First-principles data

Compound; Symmetry; System; Method; Remark; Result; measured
cubic MgHfNiPt; F-43m, No. 216; -; r2SCAN; -; "L* (CIELAB colour) 69; CIE a* 6; CIE b* 0.00; CIELAB chroma C* 6"; -
cubic Mg2RhAu (110); Fm-3m, No. 225; 6.7-Å-thick slab; PET-OMAD-S (machine-learned potential); -; surface energy 1.17 J m-2; -
Pt6Bi2As; C2/m; -; r2SCAN; -; "Pt 5d orbital occupancy per atom 9.0; normalized first moment of the occupied Pt 5d projected density of states about E_F -3.34 eV; Bi 6s orbital occupancy per atom 1.9; normalized first moment of the occupied Bi 6s projected density of states about E_F -10.79 eV; Bi 6p orbital occupancy per atom 2.8; normalized first moment of the occupied Bi 6p projected density of states about E_F -4.34 eV"; -
orthorhombic TiSn3O8; Immm, No. 71; -; r2SCAN; -; "average linear thermal expansion coefficient at room temperature 4.4 10⁻⁶/K; linear thermal expansivity α averaged over the range 300–1000 K 5.7 10⁻⁶/K; α_L (full QHA, 300 K) 4.5 10⁻⁶/K; Grüneisen parameter γ at room temperature 1.02; thermal pressure slope α_V·K_T at room temperature 2.7 MPa/K; ΔV_ZP/V_static 0.63 % of volume"; -
GaN; -; Ge_Ga-Si_Ga pair; HSE06; -; "binding energy of the complex (p-type limit, E_F = E_v, isolated defects minus complex) -0.53 eV; binding energy of the complex (E_F = E_v + E_g/2, isolated defects minus complex) -0.53 eV; binding energy of the complex (n-type limit, E_F = E_c, isolated defects minus complex) -0.53 eV; binding energy of the complex (neutral pair from neutral constituents, isolated defects minus complex) -0.53 eV"; -
Ca3Ag2Al; Cmmm; -; PET-MAD-S 1.6 (machine-learned potential); -; softest optical mode frequency at q = 0 (negative if unstable) 34.92 cm⁻¹; -
orthorhombic Sr3MgGeN4; Pnna, No. 52; -; r2SCAN; -; formation energy -0.85 eV per atom; -
YF3(010) on top of SrS(100); -; -; r²SCAN+rVV10; -; "work of separation W_sep 0.49 J m-2; shortest film–substrate distance 2.50 angstrom; interface dipole 0.12 eV"; -
rhombohedral Nb2Fe3Ir; R-3m, No. 166; -; r2SCAN; -; "Nb-4d N(E_F) per eV per Nb atom 1.26; Fe-3d N(E_F) per eV per Fe atom 0.71; Ir-5d N(E_F) per eV per Ir atom 0.61"; -
base-centered orthorhombic (BCO) TiNi; -; -; r2SCAN; metallic, and in good metals electrons carry most of the heat; "K/G 3.74; speed of longitudinal sound waves 5.90 km/s; sound velocity v_T (shear mode) 2.62 km/s; average elastic wave velocity v_m 2.95 km/s; T_D 369 K; κ_L,min 1.1 W/mK"; TiNi (P21/m): Debye temperature = 356.5 K (polycrystal, calorimetric, relaxation calorimetry)
trigonal HgNb2Te4; P3m1, No. 156; -; r²SCAN+rVV10; -; formation energy -0.43 eV per atom; -
hexagonal SrAg3Al2; P6/mmm, No. 191; -3% uniaxial strain parallel to [0001]; HLE17; -; density of electronic states g(E) within roughly 0.2 eV on either side of the Fermi level 0.529 states/eV per atom; -
rhombohedral AgNiF3; R-3c, No. 167; -; r²SCAN+U; -; "pressure derivative of the band gap 8.5 meV/GPa; theoretical hydrostatic deformation potential of the gap (dE_g/dlnV) -0.87 eV; theoretical volume deformation potential of the minimum direct band gap -0.80 eV; logarithmic volume derivative of the magnetic moment 0.05; bulk modulus under hydrostatic loading 101 GPa"; -
orthorhombic Fe2CoAs2P4; Pbca, No. 61; -; r2SCAN; -; bulk modulus B 168 GPa; -
Sc2Ti8C9; C2/m; -; r2SCAN; -; volume 11.2 Å³/atom; -
orthorhombic Rb2Mg3SiAs4; C222, No. 21; -; r²SCAN+rVV10; -; "effective mass of electrons along the crystallographic a axis 0.34 m0; conduction-band effective mass along c 0.36 m0; m_e* along b 3.8 m0"; -
orthorhombic MnRhIrPt; Pmmm, No. 47; -; r2SCAN; -; ρλ figure of merit along the worst transport axis 10.7 ×10⁻¹⁶ Ω m²; -
monoclinic CaB2S3O13; P2_1/m, No. 11; -; r2SCAN; -; "unsigned quadrupole coupling constant (QCC) of B 0.744 MHz; highest B NQR frequency 0.373 MHz"; -
hexagonal SrRh6Sn3Si; P-6m2, No. 187; -; r2SCAN; -; "real dielectric function ε_1(633 nm) -1.1; imaginary permittivity ε″ at 633 nm 21"; -
orthorhombic TiPo2O6; Pbcn, No. 60; -; HSE06; -; theoretical E_g 3.45 eV; -
triclinic C9H4ClErN2O8; P-1, No. 2; -; r²SCAN+rVV10; -; "mean Bader charge on erbium atoms 2.33 e; mean Bader charge on carbon atoms 0.60 e; mean Bader charge on oxygen atoms -1.17 e; mean Bader charge on nitrogen atoms -1.28 e; mean Bader charge on hydrogen atoms 0.21 e; mean Bader charge on chlorine atoms 3.39 e"; -
monoclinic LuZrF7; P2_1, No. 4; -; r2SCAN; -; "mean Bader charge on lutetium atoms 2.42 e; mean Bader charge on zirconium atoms 2.91 e; mean Bader charge on fluorine atoms -0.76 e"; -
rhombohedral Sc2SrSnO6; R3, No. 146; -; r2SCAN; -; "softest optical mode frequency at q = 0 (negative if unstable) 116.5 cm⁻¹; relative permittivity ε_r (electronic contribution, averaged over directions) 4.086; static refractive index n(0) averaged over directions 2.021; n_e − n_o -0.068"; -
monoclinic P2Te2O9; Cc, No. 9; free carriers (electrons); r²SCAN+SOC; The electrons are so heavy that they may hop rather than move in bands, which the calculation assumes; "600 K Seebeck coefficient when doped to 1e+18 carriers per cubic centimeter -763 μV/K; 600 K Seebeck coefficient when doped to 1e+19 carriers per cubic centimeter -565 μV/K; 600 K Seebeck coefficient when doped to 1e+20 carriers per cubic centimeter -366 μV/K; 600 K Seebeck coefficient when doped to 1e+21 carriers per cubic centimeter -169 μV/K"; -
alpha-NdB3O6; -; v_B center, 4e (0, 0.78, 0.25); r²SCAN with HSE06 band edges; 4f levels left out; "(2+/3+) level relative to the valence band maximum 0.06 eV; (2+/3+) level's depth below the conduction band minimum 7.33 eV; (+/2+) level relative to the valence band maximum 0.50 eV; (+/2+) level's depth below the conduction band minimum 6.88 eV; (3−/2−) level relative to the valence band maximum 3.24 eV; (3−/2−) level's depth below the conduction band minimum 4.14 eV"; -
Nb2Fe3Co; R-3m; -; AM05; -; "density of electronic states g(E) within roughly 0.2 eV on either side of the Fermi level 1.250 states/eV per atom; electron spin polarization in an energy window around E_F 12.29 %; maximum site-projected spin moment 0.980 μB"; -
monoclinic Lu(SeO3)F; P2_1/c, No. 14; -; r2SCAN; -; average electron effective mass 1.60 m0; -
orthorhombic MgMnPt2; Cmmm, No. 65; -; r2SCAN; -; "plasma frequency ω_p 5.55 eV; √⟨v_F²⟩ 8.31 ×10⁵ m/s; bulk resistivity × electron mean free path 13.9 ×10⁻¹⁶ Ω m²; lowest free-carrier plasma energy 4.75 eV; largest intraband plasma frequency 6.57 eV; resistivity scaling figure of merit ρλ for the best axis 10.2 ×10⁻¹⁶ Ω m²"; -
Ca2Pd3O8; R-3m; -; HSE06; -; theoretical minimum direct band gap 2.82 eV; -
Mn3Ga4; C2/m; (101) surface; r2SCAN; -; work function 4.39 eV; -
monoclinic Rb2Ce2MgSe6; C2/m, No. 12; -; r²SCAN+rVV10; -; "conduction-band density-of-states effective mass 28 m0; effective conduction band density of states (300 K) 3.7e+21 per cm³; splitting between the lowest and second-lowest conduction bands 0.00 eV; hole effective mass m_h* 2.8 m0; hole density-of-states effective mass 6.9 m0; effective DOS N_v (T = 300 K) 4.5e+20 per cm³"; -
SrAl2Sb2; R-3m; -; HSE06; doubtful: it includes the strain energy of another functional's geometry; formation energy -0.56 eV per atom; -